Laboratory data

compound & method & cell volume V [Å³] \\
\hline
CoAs3 (Im-3, 32 atoms per cell, diffraction) & experiment & 550.4 \\